Computed values

Task: estimate the r²SCAN+U result for Cs2NpCl4F2 (space group I4/mmm, #139).
Answer: size of the Cl NMR quadrupolar coupling CQ 6.06 MHz, frequency of the uppermost Cl NQR line 3.08 MHz, fluorine electric field gradient (Vzz) 2.41 ×10²¹ V/m² and F-site field-gradient asymmetry parameter 0.00

Task: estimate the DFT-r2SCAN result for Fr3Cs3H2F4 (space group C2/m, #12).
Answer: lowest optical phonon frequency at Γ (imaginary shown as negative) 29.47 cm⁻¹, mean high-frequency relative permittivity 2.572 and static refractive index n(0) averaged over directions 1.604

Task: estimate the r²SCAN+SOC result for holes in Ag2Te (space group P212121) (remark: The undoped crystal's own electrons and holes change the coefficient by 10 μV/K or more up to 10²⁰ per cm³ at 300 K, up to 10²⁰ at 600 K and up to 10²⁰ at 900 K, and the second set's often at heavier doping and lower temperature too. Those values, of which some even have their sign reversed, hang on the overlap, and on giving electrons and holes the same relaxation time. r2SCAN can close a real gap. HSE06 gives these bands no gap).
Answer: S at carrier concentration 1e+18 cm⁻³ and T = 900 K -11 μV K⁻¹, S at carrier concentration 1e+19 cm⁻³ and T = 900 K -1 μV K⁻¹, S at carrier concentration 1e+20 cm⁻³ and T = 900 K 71 μV K⁻¹ and S at carrier concentration 1e+21 cm⁻³ and T = 900 K 93 μV K⁻¹

Task: estimate the r²SCAN+U result for KNpF6 (space group P-31c, #163).
Answer: occupation n_2p per F atom 5.4 and fluorine 2p band centre (filled states only, valence band top at zero) -3.22 eV

Q: What does DFT-r2SCAN give for La3GaO6 (space group Cmc2_1, #36)?
A: The occupation n_5d per La atom is 1.1, the lanthanum 5d band centre (filled states only, valence band top at zero) is -1.79 eV, the occupation n_4f per La atom is 0.2, the lanthanum 4f band centre (filled states only, valence band top at zero) is -0.91 eV, the occupation n_4s per Ga atom is 0.5 and the gallium 4s band centre (filled states only, valence band top at zero) is -4.65 eV.

Task: estimate the DFT-r2SCAN result for La2Ni16Al (space group R3m).
Answer: occupation n_3p per Al atom 2.4 and aluminum 3p band centre (filled states only, Fermi level at zero) -4.51 eV

Q: What does the Bethe-Salpeter equation for an X-ray absorption spectrum (on r²SCAN's bands) give for Rb2WO4 (space group C2/m, #12) (remark: at one of O's 3 sites)?
A: The BSE-calculated cross-section σ at the first peak of the oxygen K-edge NEXAFS spectrum is 3.31 Mb.

Q: What does DFT-r2SCAN give for BaCaPt2Zn2 (space group P-3m1)?
A: The DOS at EF with SOC is 0.35 per eV per atom.

Q: What does DFT-HSE06 give for a Ga-on-vanadium antisite defect in GaVO4 (space group C2/m, #12) (remark: further charges may be stable)?
A: The (0/-) thermodynamic transition level above the valence band edge is 0.80 eV, the (0/-) thermodynamic transition level below the conduction band edge is 2.91 eV, the (-/2-) thermodynamic transition level above the valence band edge is 1.84 eV and the (-/2-) thermodynamic transition level below the conduction band edge is 1.87 eV.

Task: estimate the Boltzmann equation in the hybrid HSE06 result for Na3BP2 (space group P2_1/c, #14).
Answer: coherence fraction κC/κL at 300 K (HSE06, BTE) 38.82 %, ratio of maximum to minimum directional lattice thermal conductivity at 300 K from the Boltzmann transport equation with HSE06 1.33, min. principal κL (300 K, BTE, HSE06) 0.84 W/m·K, mean relative phonon linewidth at 300 K (BTE, HSE06) 6.16 % and Tr(κph)/3 at 300 K at the HSE06 level 0.948 W/m·K

Q: What does PBE0 give for M'-YTaO4?
A: The enthalpy of formation is -3.42 eV atom⁻¹.
Measurements on it find a formation enthalpy of -2067 kJ/mol (M' monoclinic, powder, 298 K, oxide melt solution calorimetry with literature oxide enthalpies).

Q: What does r²SCAN+rVV10 give for C13H13N4O7P (space group P-1, #2)?
A: The average partial charge on phosphorus by Bader partitioning is 3.74 e, the average partial charge on oxygen by Bader partitioning is -0.89 e and the average partial charge on nitrogen by Bader partitioning is -0.23 e.

Q: What does DFT-r2SCAN give for VFeNi4 (space group Cmmm, #65) (remark: doubtful)?
A: The N(E) within ~0.4 eV of EF is 0.904 states/eV per atom, the Voigt–Reuss–Hill shear modulus is 91.06 GPa, the modulus of elasticity (Hill average) is 237.7 GPa, the maximum zone-centre vibrational frequency of the computational cell is 296.2 cm⁻¹, the maximum local spin moment is 2.719 Bohr magnetons and the Poisson's ratio from the Hill-averaged bulk and shear moduli is 0.305.

Q: What does DD-RSH-CAM give for C4H5NO4Se (space group P-1)?
A: The calculated direct gap Eg,dir is 6.114 eV.

Task: estimate the DFT-r2SCAN result for CuSbO3F (space group P-1) (at 600 K).
Answer: median phonon group velocity (heat-carrying modes, κ_max direction) 2.5 km s⁻¹ and median phonon scattering time for heat-carrying modes in the direction of best heat conduction 5.3 ps

Q: What does DFT-r2SCAN give for Sc4GaS2 (space group Cmcm, #63)?
A: The ε1 at 633 nm is 1.4 and the optical dielectric constant (imaginary part, 633 nm) is 17.

Q: What does DFT-r2SCAN give for ScZr3 (space group Imm2, #44)?
A: The scandium 3d density of states at the Fermi energy per eV per scandium atom is 0.62 and the zirconium 4d density of states at the Fermi energy per eV per zirconium atom is 0.70.

Q: What does LAK give for Y3InS6 (space group Cmc21) (-2.25% uniaxial strain along [100])?
A: The calculated band gap is 2.57 eV.

Q: What does DFT-r2SCAN give for Cu2ZnSnSeS3 (space group P1)?
A: The ΔE for the lowest-energy site swap of two unlike atoms is 0.22 eV.

Task: estimate the DFT-HSE06 result for Li3VO4 (space group C2/m, #12) (in the unit cell of Li3NbO4).
Answer: calculated band gap 2.61 eV
As measured, unstrained Li3VO4 (Pmn21) has an optical gap of 3.87 eV (single crystal, UV-visible transmission edge).

Q: What does r²SCAN+rVV10 give for antifluorite K2S?
A: The bulk modulus K is 21 GPa.

Task: estimate the DFT-HSE06 result for interstitial Cu in amorphous InGaZnO4 (mean over sites) (remark: this method failed its lab check; a learned potential made the glass; only 1 of 6 sites gave a value).
Answer: defect U_eff, charge state +1 1.17 eV and defect U_eff, charge state 0 0.14 eV

Q: What does DFT-HSE06 give for a N-for-O substitution in Lu2O3 (space group R-3c, #167) (1/18 substitution)?
A: The calculated widest gap in the density of states around EF is 2.471 eV, the calculated electronic gap between occupied and empty levels is 2.326 eV, the M_tot per cell is 1 Bohr magnetons and the maximum local spin moment is 0.740 Bohr magnetons.
In the lab, undoped Lu2O3 (Ia-3) shows a band gap of 5.5 eV (optical edge).

Q: What does DFT-HSE06 give for a S self-interstitial in Hg3ZnS4 (space group P-43m, #215) (remark: further charges may be stable)?
A: The (4+/2+) thermodynamic transition level above the valence band edge is 0.18 eV, the (4+/2+) thermodynamic transition level below the conduction band edge is 0.86 eV, the (2+/0) thermodynamic transition level above the valence band edge is 0.66 eV and the (2+/0) thermodynamic transition level below the conduction band edge is 0.39 eV.

Q: What does DFT-r2SCAN give for YNiGe (space group P4/nmm, #129)?
A: The phonon-induced electrical resistivity parallel to the basal plane at 300 K is 87.09 micro-ohm cm, the phonon-induced electrical resistivity in the c direction at 300 K is 136.8 micro-ohm cm, the λep is 0.863 and the electronic mean free path at T = 300 K is 2.446 nm.

Q: What does r²SCAN+rVV10 give for Ba4SrTe5 (space group I4/mmm, #139)?
A: The Pugh ratio (K/G) is 1.72, the longitudinal sound velocity vL is 3.41 km s⁻¹, the transverse elastic wave velocity vt is 1.96 km s⁻¹, the average sound velocity is 2.17 km s⁻¹, the θ_Debye is 186 K and the theoretical minimum κL is 0.34 W/m·K.

Task: estimate the r²SCAN+U result for Rb3CrF6 (space group Fm-3m, #225).
Answer: saturation magnetic polarisation Js 0.19 T

Task: estimate the DFT-r2SCAN result for the (100) α-CsHF2 surface (space group I4/mcm, #140) (top layer F, then CsH).
Answer: surface relaxation Δz of the outer F atoms (relative to the slab center, outward positive) -0.19 Å

Task: estimate the r²SCAN+rVV10 with HSE06 band edges result for a Sb-for-Te substitution in rock-salt PbTe (at the chemical potential limit most favorable to the defect).
Answer: ΔHf (EF = E_VBM + Eg/2) 0.12 eV

Q: What does DFT-r2SCAN give for SmCuSn (space group P63/mmc)?
A: The occupation n_5p per Sn atom is 3.3 and the tin 5p band centre (filled states only, Fermi level at zero) is -2.37 eV.

Task: estimate the r²SCAN+rVV10 result for KOsONBr5 (space group P-1).
Answer: occupation n_2p per N atom 2.6, nitrogen 2p band centre (filled states only, valence band top at zero) -7.92 eV, occupation n_4p per Br atom 5.3 and bromine 4p band centre (filled states only, valence band top at zero) -1.64 eV

Q: What does DFT-r2SCAN give for MgGa4O7 (space group C2/c, #15)?
A: The electron effective mass for density of states calculations is 0.33 m_e, the Nc at 300 K is 4.8e+18 per cm³, the energy of the next conduction band above the lowest one is 3.15 eV, the mh* is 4.3 m_e, the m*_DOS,h is 4.0 m_e and the effective density of states in the valence band at 300 K is 2e+20 per cm³.